Simulation summary

## Ca₂SnO₄ [Pbam], +3% equibiaxial strain in (100)
HSE06 results
calculated direct gap Eg,dir: 4.261 eV
E_strain: 18.26 meV per atom
half-trace of the in-plane stress tensor (compression negative): 7.356 GPa
measured: unstrained Ca2SnO4 (Pbam): band gap 5.05 eV

## C₂₆H₁₇F₂NO₄ [P1̄]
HSE06+D3(BJ) results
calculated direct gap Eg,dir: 3.797 eV

## NaN3 [I4/mcm]
PBEsol results
calculated direct gap Eg,dir: 3.644 eV

## beta-cristobalite SiO2 [I-42d], +2% uniaxial strain along [110], other dimensions held
optB88-vdW results
calculated direct gap Eg,dir: 6.135 eV
measured: unstrained SiO2 (P42/mnm): optical gap 8.75 eV (single crystal, 290 K, optical absorption threshold)

## HfRuIrAl [F-43m], -1% uniaxial strain along [111]
HSE06 results
calculated direct gap Eg,dir: 0.577 eV
E_strain: 1.767 meV per atom
longitudinal stress in uniaxial tension (+) or compression (−): -3.720 GPa

## TiSn2O6 [P-31m], on the lattice of ZrSn2O6
DSH results
calculated direct gap Eg,dir: 4.551 eV

## RbPbBr₃ [R3̄c]
GW (G0W0 from PBE) results
calculated direct gap Eg,dir: 3.398 eV

## In2Ga2S3Se [Cm], +1% biaxial strain in the (100) plane
HISS results
calculated direct gap Eg,dir: 2.015 eV

## ordered GaP₀.₄Sb₀.₆ [I4̄m2], in the Al₅P₂Sb₃ lattice
HSE06 results
calculated direct gap Eg,dir: 0.772 eV
measured: GaP0.4Sb0.6 (alloy, zinc blende, F-43m): band gap 1.04 eV (film, 300 K, spectroscopic ellipsometry)

## C₆H₆N₄O₂ [P1̄]
SCAN+rVV10 results
calculated direct gap Eg,dir: 2.798 eV

## Mo₃S₅Se [P3m1]
evGW@r2SCAN results
calculated direct gap Eg,dir: 1.835 eV

## As₂S₂Se [R3̄m]
rev-vdW-DF2 results
calculated direct gap Eg,dir: 0.691 eV

## MgGeN2 [Cm]
HSE06 results
calculated direct gap Eg,dir: 2.802 eV
measured: MgGeN2 (Pna21): band gap 4.28 eV (film, optical transmittance)

## MgAgCl₃ [P3̄1m]
HSE06 results
calculated direct gap Eg,dir: 4.718 eV

## MgBe₅S₂Te₄ [P3m1]
HSE06 results
calculated direct gap Eg,dir: 1.804 eV

## RbKNaSb [P6₃mc]
HSE06 results
calculated direct gap Eg,dir: 0.883 eV
median ħω of optical transitions: 3.360 eV